At the OFR2 level, Pt10PdAu (C2/m) shows a cell volume per atom of 15.2 A^3/atom. According to r2SCAN, Cd substituting for Cu in chalcopyrite CuGaSe2 (I-42d) (10% Cd) has an a-axis lattice constant of 5.654 angstrom, a unit cell dimension c of 11.23 angstrom, a ⟨d⟩ from the doped site to its 4 NNs of 2.634 angstrom and a ΔV$_{atom}$/V$_{atom}$ of 2.864 %. According to MN15-L, Mg$_{2}$Co$_{3}$Ga (R$\bar{3}$m) (biaxially strained by +2% in the (0001) plane) has an electronic density of states near the Fermi level (within about 0.2 eV) of 0.435 states/eV per atom, a spin polarization around the Fermi energy of -40.32 % and a largest single-site spin moment (m$_{max}$) of 1.860 μ_B. At the r2SCAN level, Ag$_{2}$Cu$_{4}$Al (R3m) shows a cell volume per atom of 13.8 A^3/atom. According to r²SCAN+U, Co$_{2}$(AsO$_{4}$)Cl (P2$_{1}$/m) (T = 300 K) has a phonon frequency at which cumulative κ$_{lat}$ reaches 50% of the total of 55 cm^-1 and a phonon frequency at which cumulative κ$_{lat}$ reaches 90% of the total of 150 cm^-1. According to r2SCAN, La$_{3}$Ni$_{2}$Sn$_{7}$ (Cmmm) has a lanthanum 5d occupation number per atom of 2.3, a band center ε_5d − E$_{F}$ of occupied La states of -2.41 eV, a lanthanum 4f occupation number per atom of 0.2, a band center ε_4f − E$_{F}$ of occupied La states of -1.42 eV, a nickel 3d occupation number per atom of 9.0 and a band center ε_3d − E$_{F}$ of occupied Ni states of -1.81 eV. At the r2SCAN level, Y$_{2}$Zn$_{3}$In (Fmmm) shows a ρλ along the worst axis of 19.6 ×10⁻¹⁶ Ω m². At the r²SCAN with HSE06 band edges level, the Va$_{\mathrm{Ti}}$ defect in Pb$_{5}$Ti$_{5}$O$_{14}$ (P1) (site at 0.62 0.96 0.8, multiplicity 1, Wyckoff letter a) (remark: further charges may be stable; Its formation energy is below zero at every Fermi level, so either the crystal takes up this defect in bulk, or a competing phase that would limit it isn't listed) shows a (+2/0) charge transition level above the VBM of 0.53 eV, a (+2/0) charge transition level below the CBM of 0.85 eV, a (0/-2) charge transition level above the VBM of 0.75 eV and a (0/-2) charge transition level below the CBM of 0.63 eV. According to r²SCAN+rVV10, ordered CdTe$_{0.25}$Se$_{0.75}$ (Pmm2) (T = 300 K) has a cubic anharmonic force as a percentage of the harmonic force at classical thermal displacements of 24, a percentage contribution of four-phonon processes to the scattering of heat-carrying phonons of 32 and a percent of lattice heat conduction due to interband phonon tunneling of 3. According to HSE06+SOC, electrons in HgZn$_{2}$Te$_{3}$ (Cc) has a Seebeck coefficient S at T = 600 K and doping concentration 1e+18 cm⁻³ of -278 μV/K and a Seebeck coefficient S at T = 600 K and doping concentration 1e+19 cm⁻³ of -113 μV/K. At the r2SCAN level, ZnTaNbO6 (P21212) (at 300 K) shows a lattice thermal conductivity κ$_{L}$ in the a direction of 4.8 W/mK, a κ$_{L}$ along b of 2.9 W/mK and a c-axis lattice thermal conductivity of 3.3 W/mK. At the r2SCAN level, ordered HfTa$_{0.5}$Nb$_{0.5}$C$_{2}$ (P2/m) shows an unscreened Drude plasma energy of 6.00 eV, a minimum Drude plasma frequency over polarization directions of 5.91 eV, a first (lowest) plasmon energy of 22.35 eV, a solar absorptivity of the opaque material of 46 %, a T$_{vis}$ of a 10 nm film of 55 % and a width of the energy range where the principal components of Re ε differ in sign of 0.00 eV. According to revPBE+D3, Li (Im-3m) (remark: from a calculation that gave no moduli) has an elastic stiffness c11 of 16.2 GPa, an elastic stiffness c12 of 15.8 GPa, an elastic stiffness c13 of 15.8 GPa, an elastic stiffness c33 of 16.2 GPa, an elastic stiffness c44 of 11.8 GPa and an elastic stiffness c66 of 11.8 GPa. Experiment gives it a C11 of 13.42 GPa (bcc, single crystal, 298 K, adiabatic), a C12 of 11.4 GPa (300 K) and a C44 of 8.78 GPa (bcc, single crystal, 298 K). According to AM05, Sr$_{4}$ZnCuO$_{6}$ (C2/m) has a magnetic moment per atom of 0.08 Bohr magnetons per atom. According to r2SCAN, orthorhombic Ruddlesden–Popper La$_{4}$Ni$_{3}$O$_{10}$ (Cmce) has a cell volume per atom of 12.2 A^3/atom. Experiment gives La4Ni3O10 (Cmce) a volume of 12.16 Å³/atom (diffraction). At the r²SCAN+rVV10 level, ordered InAs$_{0.5}$P$_{0.5}$(100) (P$\bar{4}$m2) (InP termination above InAs, from the bulk band edges) shows an E$_{vac}$ − E$_{VBM}$ of 5.22 eV. At the r²SCAN+SOC level, holes in MgSn(PO$_{4}$)$_{2}$ (C2/m) shows a Seebeck coefficient S at T = 600 K and doping concentration 1e+18 cm⁻³ of 761 μV/K, a Seebeck coefficient S at T = 600 K and doping concentration 1e+19 cm⁻³ of 563 μV/K, a Seebeck coefficient S at T = 600 K and doping concentration 1e+20 cm⁻³ of 365 μV/K and a Seebeck coefficient S at T = 600 K and doping concentration 1e+21 cm⁻³ of 171 μV/K. According to r2SCAN, TiRhSi (Pnma) has a vibrational contribution to the free energy at 50 K of 44 meV atom⁻¹, a vibrational contribution to the free energy at 100 K of 42 meV atom⁻¹, a vibrational contribution to the free energy at 200 K of 29 meV atom⁻¹, a vibrational contribution to the free energy at 298 K of 7 meV atom⁻¹, a vibrational contribution to the free energy at 600 K of -102 meV atom⁻¹ and a vibrational contribution to the free energy at 1000 K of -305 meV atom⁻¹. According to the Bethe-Salpeter equation (on r²SCAN's bands), (NH$_{4}$)$_{2}$K$_{10}$NaZn$_{6}$RhF$_{28}$ (P1) has a lowest singlet exciton binding energy from the Bethe–Salpeter equation of 4.386 eV, a singlet–triplet energy gap ΔE$_{ST}$ of 584.5 meV and an energy difference ΔE between the first non-dark singlet state and the lowest singlet state of 3880 meV. According to r2SCAN, the N 1s core level of ordered Hf$_{0.75}$Ti$_{0.25}$N (Pm$\bar{3}$m) (reference: TiN, in space group 225) has a Fermi-referenced E$_{B}$ of 397.60 eV, a core-level binding energy shift of 0.43 eV, a ΔBE (initial-state contribution) of 0.33 eV and a screening correction to the initial-state core-level shift of 0.11 eV. According to r²SCAN shifted to the HSE06 gap, K$_{2}$Pt(CN)$_{4}$Br$_{2}$ (P2$_{1}$/c) has a refractive index n (λ → ∞) of 1.80, a clamped-ion dielectric permittivity ε(∞) of 3.26, a refractive index n (λ = 589 nm) of 1.86, a birefringence in the long-wavelength limit of 0.186, a birefringence (λ = 589 nm) of 0.251 and a V$_{d}$ of 20. At the HSE06 level, KTlSnF$_{6}$ (P$\bar{3}$1c) shows a theoretical direct band gap of 5.74 eV, a theoretical E$_{g}$ (with SOC) of 5.46 eV and a theoretical direct gap E$_{g}$,dir with spin-orbit coupling included of 5.60 eV. At the HSE06+SOC level, holes in rhombohedral perovskite BiAlO$_{3}$ shows a Seebeck coefficient S at T = 600 K and doping concentration 1e+18 cm⁻³ of 801 μV/K, a Seebeck coefficient S at T = 600 K and doping concentration 1e+19 cm⁻³ of 603 μV/K, a Seebeck coefficient S at T = 600 K and doping concentration 1e+20 cm⁻³ of 405 μV/K and a Seebeck coefficient S at T = 600 K and doping concentration 1e+21 cm⁻³ of 213 μV/K. According to r²SCAN with HSE06 band edges, the Te$_{\mathrm{Sb}}$ defect in half-Heusler TmPtSb (remark: 4f levels left out) has a (+1/0) charge transition level above the VBM of 0.61 eV and a (+1/0) charge transition level below the CBM of 0.00 eV.